At the HSE06 level, La2FeGaO6 [P2_1/c] shows an ε_∞ of 4.74, a n of 2.18, a birefringence magnitude of 0.033, a below-gap reflectance of 0.137 and an electronic polarizability of 16.0 Å³ per formula unit.
According to HSE06, spinel ZnIn2S4 has an ε_∞ of 6.24, a n of 2.50, a birefringence magnitude of 0.000, a below-gap reflectance of 0.183 and an electronic polarizability of 22.9 Å³ per formula unit. When ZnIn2S4 (R3m) is measured, the refractive index is 2.5 (single crystal, at 480 nm, interference fringes at 10 micrometre wavelength). When ZnIn2S4 (phase not stated) is measured, the electronic permittivity is 6 (in the basal plane, 300 K, uniaxial (non-spinel) modification, infrared).
According to r²SCAN and r²SCAN+rVV10, BaI2 [P-62m] has an ε_∞ of 4.14, a vibrational part of the static dielectric constant of 7.05, a n of 2.04, a birefringence magnitude of 0.031, a below-gap reflectance of 0.116 and an electronic polarizability of 15.2 Å³ per formula unit.
At the HSE06 level, lanarkite (Pb2O(SO4)) shows an ε_∞ of 3.66, a n of 1.91, a birefringence magnitude of 0.100, a below-gap reflectance of 0.098 and an electronic polarizability of 14.1 Å³ per formula unit. In the lab, it shows a refractive index of 2.007 (lanarkite, at 589 nm).
According to r²SCAN and r²SCAN+rVV10, AgZnInTe3 [Cm] has an ε_∞ of 9.14, a vibrational part of the static dielectric constant of 2.51, a n of 3.02, a birefringence magnitude of 0.037, a below-gap reflectance of 0.253 and an electronic polarizability of 33.1 Å³ per formula unit.
At the r²SCAN and r²SCAN+rVV10 level, CuZn2AlTe4 [I-42m] shows an ε_∞ of 8.23, a vibrational part of the static dielectric constant of 2.05, a n of 2.87, a birefringence magnitude of 0.004, a below-gap reflectance of 0.233 and an electronic polarizability of 37.2 Å³ per formula unit.
At the HSE06 level, Tb5O4(SeO3)2Cl3 [C2/m] shows an ε_∞ of 3.50, a n of 1.87, a birefringence magnitude of 0.117, a below-gap reflectance of 0.092 and an electronic polarizability of 35.4 Å³ per formula unit.
According to HSE06, AgBS2 [P2_1] has an ε_∞ of 5.51, a n of 2.35, a birefringence magnitude of 0.340, a below-gap reflectance of 0.162 and an electronic polarizability of 11.0 Å³ per formula unit.